DFT results

1. tetragonal KYb2NiO5 (P4/mbm, tetragonal): a learned potential, on a structure that the potential relaxed and DFT didn't MLIP-relaxed volume (no DFT relaxation) 12.29 A^3/atom, MLFF formation energy E_form of the MLFF-optimised structure without DFT re-optimisation -2.588 eV atom⁻¹, ΔE_MLIP vs. competing phases (MLIP-relaxed, not DFT-relaxed) 81 meV per atom
2. orthorhombic KNa2NO3 (Pmm2, orthorhombic): a learned potential, on a structure that the potential relaxed and DFT didn't MLIP-relaxed volume (no DFT relaxation) 15.22 A^3/atom, MLFF formation energy E_form of the MLFF-optimised structure without DFT re-optimisation -1.108 eV atom⁻¹, ΔE_MLIP vs. competing phases (MLIP-relaxed, not DFT-relaxed) 89 meV per atom
3. orthorhombic HfTiCu (Imma, orthorhombic): a learned potential, on a structure that the potential relaxed and DFT didn't MLIP-relaxed volume (no DFT relaxation) 16.96 A^3/atom, MLFF formation energy E_form of the MLFF-optimised structure without DFT re-optimisation 0.016 eV atom⁻¹, ΔE_MLIP vs. competing phases (MLIP-relaxed, not DFT-relaxed) 130 meV per atom
4. tetragonal YNiBeN (P4/nmm, tetragonal): a learned potential, on a structure that the potential relaxed and DFT didn't MLIP-relaxed volume (no DFT relaxation) 12.19 A^3/atom, MLFF formation energy E_form of the MLFF-optimised structure without DFT re-optimisation -1.073 eV atom⁻¹, ΔE_MLIP vs. competing phases (MLIP-relaxed, not DFT-relaxed) 125 meV per atom
5. tetragonal PtCr2O6 (P42/mnm, tetragonal): a learned potential, on a structure that the potential relaxed and DFT didn't MLIP-relaxed volume (no DFT relaxation) 9.80 A^3/atom, MLFF formation energy E_form of the MLFF-optimised structure without DFT re-optimisation -1.542 eV atom⁻¹, ΔE_MLIP vs. competing phases (MLIP-relaxed, not DFT-relaxed) -7 meV per atom
6. monoclinic Li3Mn4O8 (Cm, monoclinic): a learned potential, on a structure that the potential relaxed and DFT didn't MLIP-relaxed volume (no DFT relaxation) 9.84 A^3/atom, MLFF formation energy E_form of the MLFF-optimised structure without DFT re-optimisation -2.082 eV atom⁻¹, ΔE_MLIP vs. competing phases (MLIP-relaxed, not DFT-relaxed) 80 meV per atom
7. orthorhombic Mo2Be2Al (Fdd2, orthorhombic): a learned potential, on a structure that the potential relaxed and DFT didn't MLIP-relaxed volume (no DFT relaxation) 12.01 A^3/atom, MLFF formation energy E_form of the MLFF-optimised structure without DFT re-optimisation -0.147 eV atom⁻¹, ΔE_MLIP vs. competing phases (MLIP-relaxed, not DFT-relaxed) 144 meV per atom
8. rhombohedral KCuMn2Cl6 (R32, rhombohedral): a learned potential, on a structure that the potential relaxed and DFT didn't MLIP-relaxed volume (no DFT relaxation) 22.58 A^3/atom, MLFF formation energy E_form of the MLFF-optimised structure without DFT re-optimisation -1.556 eV atom⁻¹, ΔE_MLIP vs. competing phases (MLIP-relaxed, not DFT-relaxed) 73 meV per atom
9. trigonal Mg3Ti5C2O4 (P-3m1, trigonal): a learned potential, on a structure that the potential relaxed and DFT didn't MLIP-relaxed volume (no DFT relaxation) 10.78 A^3/atom, MLFF formation energy E_form of the MLFF-optimised structure without DFT re-optimisation -1.977 eV atom⁻¹, ΔE_MLIP vs. competing phases (MLIP-relaxed, not DFT-relaxed) 79 meV per atom
10. tetragonal Ba3SbF4 (P4/mmm, tetragonal): a learned potential, on a structure that the potential relaxed and DFT didn't MLIP-relaxed volume (no DFT relaxation) 24.06 A^3/atom, MLFF formation energy E_form of the MLFF-optimised structure without DFT re-optimisation -3.404 eV atom⁻¹, ΔE_MLIP vs. competing phases (MLIP-relaxed, not DFT-relaxed) 41 meV per atom
11. Sr2YCu3O6 (C2/m): a learned potential, on a structure that the potential relaxed and DFT didn't MLIP-relaxed volume (no DFT relaxation) 12.55 A^3/atom, MLFF formation energy E_form of the MLFF-optimised structure without DFT re-optimisation -2.148 eV atom⁻¹, ΔE_MLIP vs. competing phases (MLIP-relaxed, not DFT-relaxed) 75 meV per atom
12. tetragonal Mg2Ru3CuSn2 (P-4m2, tetragonal): a learned potential, on a structure that the potential relaxed and DFT didn't MLIP-relaxed volume (no DFT relaxation) 15.38 A^3/atom, MLFF formation energy E_form of the MLFF-optimised structure without DFT re-optimisation -0.184 eV atom⁻¹, ΔE_MLIP vs. competing phases (MLIP-relaxed, not DFT-relaxed) -7 meV per atom
13. hexagonal Tm4Al3 (P6/mmm, hexagonal): a learned potential, on a structure that the potential relaxed and DFT didn't MLIP-relaxed volume (no DFT relaxation) 22.94 A^3/atom, MLFF formation energy E_form of the MLFF-optimised structure without DFT re-optimisation -0.293 eV atom⁻¹, ΔE_MLIP vs. competing phases (MLIP-relaxed, not DFT-relaxed) 87 meV per atom
14. tetragonal KPd2H2 (I4/mmm, tetragonal): a learned potential, on a structure that the potential relaxed and DFT didn't MLIP-relaxed volume (no DFT relaxation) 15.73 A^3/atom, MLFF formation energy E_form of the MLFF-optimised structure without DFT re-optimisation -0.154 eV atom⁻¹, ΔE_MLIP vs. competing phases (MLIP-relaxed, not DFT-relaxed) 60 meV per atom
15. tetragonal BaCa3TiN4 (I41/a, tetragonal): a learned potential, on a structure that the potential relaxed and DFT didn't MLIP-relaxed volume (no DFT relaxation) 17.52 A^3/atom, MLFF formation energy E_form of the MLFF-optimised structure without DFT re-optimisation -1.151 eV atom⁻¹, ΔE_MLIP vs. competing phases (MLIP-relaxed, not DFT-relaxed) -4 meV per atom
16. YNbC2 (I41/amd): a learned potential, on a structure that the potential relaxed and DFT didn't MLIP-relaxed volume (no DFT relaxation) 13.04 A^3/atom, MLFF formation energy E_form of the MLFF-optimised structure without DFT re-optimisation -0.488 eV atom⁻¹, ΔE_MLIP vs. competing phases (MLIP-relaxed, not DFT-relaxed) 105 meV per atom
17. HfPt2Be (P63/mmc): a learned potential, on a structure that the potential relaxed and DFT didn't MLIP-relaxed volume (no DFT relaxation) 15.42 A^3/atom, MLFF formation energy E_form of the MLFF-optimised structure without DFT re-optimisation -0.917 eV atom⁻¹, ΔE_MLIP vs. competing phases (MLIP-relaxed, not DFT-relaxed) 111 meV per atom
18. LiGa2 (Imma): a learned potential, on a structure that the potential relaxed and DFT didn't MLIP-relaxed volume (no DFT relaxation) 17.15 A^3/atom, MLFF formation energy E_form of the MLFF-optimised structure without DFT re-optimisation -0.246 eV atom⁻¹, ΔE_MLIP vs. competing phases (MLIP-relaxed, not DFT-relaxed) 3 meV per atom
19. orthorhombic Nb3As2Se5 (Fmmm, orthorhombic): a learned potential, on a structure that the potential relaxed and DFT didn't MLIP-relaxed volume (no DFT relaxation) 18.66 A^3/atom, MLFF formation energy E_form of the MLFF-optimised structure without DFT re-optimisation -0.785 eV atom⁻¹, ΔE_MLIP vs. competing phases (MLIP-relaxed, not DFT-relaxed) 43 meV per atom
20. tetragonal Mg5Mn2N8 (P-4, tetragonal): a learned potential, on a structure that the potential relaxed and DFT didn't MLIP-relaxed volume (no DFT relaxation) 12.81 A^3/atom, MLFF formation energy E_form of the MLFF-optimised structure without DFT re-optimisation -0.227 eV atom⁻¹, ΔE_MLIP vs. competing phases (MLIP-relaxed, not DFT-relaxed) 436 meV per atom
21. hexagonal LiYSi (P-6m2, hexagonal): a learned potential, on a structure that the potential relaxed and DFT didn't MLIP-relaxed volume (no DFT relaxation) 19.27 A^3/atom, MLFF formation energy E_form of the MLFF-optimised structure without DFT re-optimisation -0.504 eV atom⁻¹, ΔE_MLIP vs. competing phases (MLIP-relaxed, not DFT-relaxed) 152 meV per atom
22. tetragonal BaLa2O4 (I-42d, tetragonal): a learned potential, on a structure that the potential relaxed and DFT didn't MLIP-relaxed volume (no DFT relaxation) 16.19 A^3/atom, MLFF formation energy E_form of the MLFF-optimised structure without DFT re-optimisation -3.406 eV atom⁻¹, ΔE_MLIP vs. competing phases (MLIP-relaxed, not DFT-relaxed) 106 meV per atom
23. hexagonal NaBe4SbO7 (P63mc, hexagonal): a learned potential, on a structure that the potential relaxed and DFT didn't MLIP-relaxed volume (no DFT relaxation) 8.60 A^3/atom, MLFF formation energy E_form of the MLFF-optimised structure without DFT re-optimisation -2.680 eV atom⁻¹, ΔE_MLIP vs. competing phases (MLIP-relaxed, not DFT-relaxed) -22 meV per atom [lab value: volume 8.89 Å³/atom (diffraction)]
24. Ti2Co4TlIn (R-3m): a learned potential, on a structure that the potential relaxed and DFT didn't MLIP-relaxed volume (no DFT relaxation) 13.99 A^3/atom, MLFF formation energy E_form of the MLFF-optimised structure without DFT re-optimisation -0.170 eV atom⁻¹, ΔE_MLIP vs. competing phases (MLIP-relaxed, not DFT-relaxed) 65 meV per atom